With r2SCAN+U+rVV10, we obtain for CuCrO4 (C2/c) a bulk modulus of 61 GPa.

With MACE-MPA-0 (machine-learned potential), we obtain for AgIrSr₂C (#123) a bulk modulus of 59 GPa.

Calculations on CuPt₄Ni₅ (#12) with r2SCAN meta-GGA yield a bulk modulus of 220 GPa.

With SevenNet-0 (machine-learned potential), we obtain for Ba₆S₅Te (#12) a bulk modulus of 35 GPa.

Calculations on Ba2SrGa2As4 (C2/m) with r2SCAN+rVV10 yield a bulk modulus of 43 GPa.

With PET-OMat, Reuss's bound at 300 K, on a structure that the potential relaxed and DFT didn't, we obtain for CePO4 (P21/c) a bulk modulus of 94 GPa. Experimentally, CePO4 (P21/c) has a bulk modulus of 121 GPa (polycrystal).

With SG4, we obtain for GaHg₂AgTe₄ (#121) a bulk modulus of 45 GPa.

Calculations on Li8TaNb7O24 (R3) with r2SCAN meta-GGA yield a bulk modulus of 119 GPa.

Calculations on MoAlBa₂O₆ (#139) with r2SCAN+U yield a bulk modulus of 171 GPa.

With PET-MAD-S 1.6 (machine-learned potential), we obtain for SrNa₂S₂ (#164) a bulk modulus of 40 GPa.

Calculations on Ru₃Zr₃Ge₂Si (#189) with r2SCAN meta-GGA yield a bulk modulus of 195 GPa.

Calculations on Au₆Cs₄S₅ (#157) with r2SCAN+rVV10 yield a bulk modulus of 17 GPa.

With r2SCAN meta-GGA, we obtain for ruthenia (RuO₂) (#141) a bulk modulus of 197 GPa. When RuO2 (rutile, P42/mnm) is measured, the bulk modulus is 270 GPa (isothermal).

Calculations on ZnPd₂Nb (#139) with GGA-PBEsol yield a bulk modulus of 195 GPa.

Calculations on alpha-quartz-type gallium(III) arsenate (#152) with revTPSS yield a bulk modulus of 29 GPa.

Calculations on AgNi₂Si (#123) with SevenNet-l3i5 (machine-learned potential) yield a bulk modulus of 100 GPa.

With r2SCAN meta-GGA, we obtain for CsSnSb (P63mc) a bulk modulus of 23 GPa.

Calculations on Ga₄Zn₃La (#123) with r2SCAN meta-GGA yield a bulk modulus of 77 GPa.

Calculations on K₂CoCr₄O₁₄·2H₂O (#2) with r2SCAN+U yield a bulk modulus of 27 GPa.

Calculations on Ir₂Si (#62) with DFT-LDA yield a bulk modulus of 321 GPa.

With r2SCAN meta-GGA, we obtain for Ga₄ZnAs₄Te (#82) a bulk modulus of 65 GPa.

Calculations on Zn₃Pd₃Si (#166) with r2SCAN meta-GGA yield a bulk modulus of 142 GPa.

Calculations on RbScO2 (I-42d) with GGA-PBEsol yield a bulk modulus of 49 GPa.

With rVV10, we obtain for ZrMoS3Te (P3m1) a bulk modulus of 40 GPa.

Calculations on Fe15Rh (Pm-3m) with r2SCAN meta-GGA yield a bulk modulus of 183 GPa.

Calculations on MgScIrSn (F-43m) with PET-OMat-S (machine-learned potential) yield a bulk modulus of 116 GPa.

With r2SCAN meta-GGA, we obtain for NpPO₄F (#14) a bulk modulus of 118 GPa.

Calculations on bismuth zinc titanate (Bi₂ZnTiO₆) (#8) with r2SCAN+rVV10 yield a bulk modulus of 81 GPa.

With r2SCAN meta-GGA, we obtain for B₂AsBi (#160) a bulk modulus of 102 GPa.

With r2SCAN meta-GGA, we obtain for CuPd₂Mn (#123) a bulk modulus of 156 GPa.

With PET-OMat-S (machine-learned potential), we obtain for Pd2CuAuZn (Cmcm) a bulk modulus of 142 GPa.

With r2SCAN meta-GGA, we obtain for La2Ni4GeP3 (P-4m2) a bulk modulus of 136 GPa.